{"formula": "CoSb2W", "sg": "P63/mmc", "xc": "PBEsol+DMFT", "electronic heat capacity coefficient [mJ/(mol K²)]": 6.748}
{"formula": "Al3Fe4Ti", "sg": "P4/mmm", "xc": "r²SCAN", "distance to the convex hull [meV/atom]": 93, "atomisation energy per atom [eV atom⁻¹]": 4.46, "Fermi-level density of states [per eV per atom]": 0.43, "unenhanced Sommerfeld coefficient γ [mJ/(mol K²)]": 8.08, "ρ [g/cm^3]": 5.94}
{"formula": "AgCuSnTe4Zn", "sg": "I-4", "case": "element: Cu", "xc": "r2SCAN, harmonic", "upper-to-lower edge frequency ratio of the lowest phonon band gap (r2SCAN, 1 if no gap)": 1.09, "DFT-r2SCAN zero point energy [meV/atom]": 20.8, "S_vib(298 K, r2SCAN) [J/(mol K)]": 354.4, "r2SCAN Cu-projected mean phonon frequency ⟨ω⟩ [1/cm]": 115, "mean force constant of Cu (r2SCAN) [N/m]": 57, "RMS displacement of Cu along one axis at 0 K (r2SCAN) [angstrom]": 0.0542}
{"formula": "Au2In2Mg5Pd", "sg": "P4/mbm", "xc": "r²SCAN", "distance to the convex hull [meV/atom]": 70, "atomisation energy per atom [eV atom⁻¹]": 2.84, "Fermi-level density of states [per eV per atom]": 0.30, "unenhanced Sommerfeld coefficient γ [mJ/(mol K²)]": 7.1, "ρ [g/cm^3]": 7.00, "ΔHf (incl. SOC) [eV atom⁻¹]": -0.418}
{"formula": "wurtzite boron phosphide (BP)", "sg": "P63mc", "xc": "r²SCAN", "direction-averaged CLTE at 300 K [10⁻⁶/K]": 2.768, "Grüneisen parameter at 300 K": 0.686, "Cp (300 K) [J/(mol K)]": 29.02, "S at 298.15 K [J/(mol K)]": 19.278, "measured": "BP (F-43m): linear thermal expansion coefficient 2.9 10⁻⁶/K (300 K), heat capacity 29.6 J/(mol K) (300 K); BP (cubic, F-43m): standard entropy 6.4 cal/(mol K) (298 K)"}
{"formula": "CoIr2Pt", "sg": "P4mm", "xc": "PBEsol+DMFT", "electronic heat capacity coefficient [mJ/(mol K²)]": 19.876}
{"formula": "Ag4Y3", "sg": "I4/mmm", "xc": "r²SCAN", "distance to the convex hull [meV/atom]": 56, "atomisation energy per atom [eV atom⁻¹]": 3.67, "Fermi-level density of states [per eV per atom]": 0.45, "unenhanced Sommerfeld coefficient γ [mJ/(mol K²)]": 7.42, "ρ [g/cm^3]": 7.19}
{"formula": "IrNi4Zn3", "sg": "Pmma", "xc": "r²SCAN", "distance to the convex hull [meV/atom]": 46, "atomisation energy per atom [eV atom⁻¹]": 3.92, "Fermi-level density of states [per eV per atom]": 0.73, "unenhanced Sommerfeld coefficient γ [mJ/(mol K²)]": 13.84, "ρ [g/cm^3]": 10.9, "ΔHf (incl. SOC) [eV atom⁻¹]": -0.156}
{"formula": "Ti3GaC2", "sg": "P63/mmc", "xc": "r²SCAN", "heat capacity Cv at 50 K [J/(mol K)]": 13.8, "heat capacity Cv at 100 K [J/(mol K)]": 42.6, "heat capacity Cv at 200 K [J/(mol K)]": 88.2, "heat capacity Cv at 298 K [J/(mol K)]": 112.8, "heat capacity Cv at 600 K [J/(mol K)]": 138.0, "heat capacity Cv at 1000 K [J/(mol K)]": 145.2}
{"formula": "CuPd4Sc", "sg": "Cmmm", "xc": "r²SCAN", "distance to the convex hull [meV/atom]": 59, "atomisation energy per atom [eV atom⁻¹]": 4.61, "Fermi-level density of states [per eV per atom]": 0.31, "unenhanced Sommerfeld coefficient γ [mJ/(mol K²)]": 4.38, "ρ [g/cm^3]": 9.88}
{"formula": "ErMgPd", "sg": "P-62m", "xc": "r²SCAN", "distance to the convex hull [meV/atom]": 0.0, "Fermi-level density of states [per eV per atom]": 0.73, "unenhanced Sommerfeld coefficient γ [mJ/(mol K²)]": 5.16, "ρ [g/cm^3]": 7.85}
{"formula": "ordered Ba0.5Sr0.5As", "sg": "P-62m", "xc": "r2SCAN+rVV10", "vibrational entropy at 50 K [J/(mol K)]": 12.4, "vibrational entropy at 100 K [J/(mol K)]": 34.6, "vibrational entropy at 200 K [J/(mol K)]": 65.0, "vibrational entropy at 298 K [J/(mol K)]": 84.0, "vibrational entropy at 600 K [J/(mol K)]": 118.4, "vibrational entropy at 1000 K [J/(mol K)]": 143.8}
{"formula": "BIN2Sr2", "sg": "P21/m", "xc": "r²SCAN", "vibrational entropy at 50 K [J/(mol K)]": 29.4, "vibrational entropy at 100 K [J/(mol K)]": 72.0, "vibrational entropy at 200 K [J/(mol K)]": 135.0, "vibrational entropy at 298 K [J/(mol K)]": 179.4, "vibrational entropy at 600 K [J/(mol K)]": 268.8, "vibrational entropy at 1000 K [J/(mol K)]": 340.2}
{"formula": "CuInSe2 (copper indium diselenide)", "sg": "R3m", "xc": "PBEsol", "frequency of the lowest Γ-point optical mode (negative values denote imaginary frequencies) [1/cm]": 32.75, "direction-averaged CLTE at 300 K [10⁻⁶/K]": 7.708, "Grüneisen parameter at 300 K": 0.828, "Cp (300 K) [J/(mol K)]": 96.68, "S at 298.15 K [J/(mol K)]": 160.76, "measured": "CuInSe2 (I-42d): linear thermal expansion coefficient 6.6 10⁻⁶/K, standard entropy 158.2 J/(mol K) (298.15 K, adiabatic calorimetry)"}
{"formula": "CuPSr", "sg": "P-6m2", "xc": "r²SCAN", "frequency of the lowest Γ-point optical mode (negative values denote imaginary frequencies) [1/cm]": 132.4, "direction-averaged CLTE at 300 K [10⁻⁶/K]": 13.40, "in-plane (⊥ c) coefficient of linear thermal expansion at 300 K [10⁻⁶/K]": 12.67, "CTE ∥ c at 300 K [10⁻⁶/K]": 14.85, "Grüneisen parameter at 300 K": 1.526, "Cp (300 K) [J/(mol K)]": 71.88}
{"formula": "Ag4CaGa2", "sg": "P42/mnm", "xc": "r²SCAN", "distance to the convex hull [meV/atom]": 49, "atomisation energy per atom [eV atom⁻¹]": 2.96, "Fermi-level density of states [per eV per atom]": 0.36, "unenhanced Sommerfeld coefficient γ [mJ/(mol K²)]": 6.02, "ρ [g/cm^3]": 7.49}